In experiments on Bi2O3 (P-421c), the volume is 16.88 Å³/atom (diffraction). In experiments on Bi2O3 (P21/c), the formation enthalpy is -578.2 kJ/mol (298 K).
Task: estimate the LDA result for the bismuth oxide Bi$_2$O$_3$ in Iba2 (compare: structure).
Answer: volume in LDA 16.31 Å³ per atom and formation energy in LDA -1.423 eV per atom

Task: estimate the r²SCAN result for BaSiTeO$_6$ in P312.
Answer: density 5.14 g/cm³, energy above competing phases 18 meV/atom and cohesive energy 5.18 eV/atom

When AlP (F-43m) is measured, the smallest direct gap is 3.62 eV.
Q: What does PBE0 give for cubic AlP?
A: The calculated smallest direct gap is 5.088 eV.

Q: What does PBEsol give for the lithium tin chloride Li$_3$Sn$_2$Cl$_7$ in Cm (remark: without LO-TO splitting)?
A: The highest zone-center phonon frequency is 359 cm-1.

Q: What does PBEsol give for the indium gold copper antimonide InAuCuSb in P3m1?
A: The elastic constant C13 is 65.73 GPa, the elastic constant C33 is 172.1 GPa, the elastic constant C44 is 44.37 GPa, the Drude plasma energy (mean over directions) is 6.699 eV, the Drude plasma energy (in the basal plane) is 7.091 eV and the Drude plasma energy (along c) is 5.836 eV.

Q: What does r²SCAN give for the yttrium iridium boride Y$_2$Ir$_5$B$_4$ in Cmmm?
A: The bulk modulus is 210 GPa.

Task: estimate the r2SCAN+D4 result for LaIO$_4$ in Cc.
Answer: density 5.95 g/cm³

Q: What does PBE+D3(BJ) give for a two-dimensional crystal of hafnium tantalum telluride HfTaTe$_4$ in P2/m (1-layer-thick film)?
A: The cleavage energy is 0.60 J/m2.

Task: estimate the PBEsol result for K7LiS4 in P-43m.
Answer: formation energy -1.04 eV/atom

Q: What does r²SCAN give for the praseodymium rhodium germanide PrRhGe in P4/nmm?
A: The density is 8.25 g/cm³, the energy above competing phases is 26 meV/atom and the states at Fermi level is 0.52 per eV per atom.

In experiments on Ag2Te (monoclinic, P21/c), the formation enthalpy is -36 kJ/mol (298 K).
Q: What does r2SCAN+rVV10 give for antifluorite Ag$_2$Te?
A: The formation energy is -0.02 eV/atom.

Q: What does r2SCAN, of the electrons alone, at long wavelengths give for RbNaSiO$_3$ in Aea2?
A: The refractive index is 1.527 and the birefringence is 0.021.

Task: estimate the r²SCAN result for the lanthanum platinum germanide LaPtGe$_3$ in I4mm.
Answer: formation energy -0.80 eV/atom

Task: estimate the r²SCAN result for the calcium cadmium germanide CaCd$_4$Ge$_3$ in P4/mmm (spin-unpolarized).
Answer: density 6.36 g/cm³, cohesive energy 2.38 eV/atom and states at Fermi level 0.245 per eV per atom

Task: estimate the r2SCAN+D4 result for Ag$_3$PS$_3$ in R3m.
Answer: formation energy -0.15 eV/atom

Task: estimate the r2SCAN+rVV10 result for Sr$_2$FeSbO$_6$ in Fm$\bar{3}$m.
Answer: largest atomic moment 3.89 μB, magnetisation 0.00 T and lead of parallel spins over the best other order -73.4 meV per magnetic atom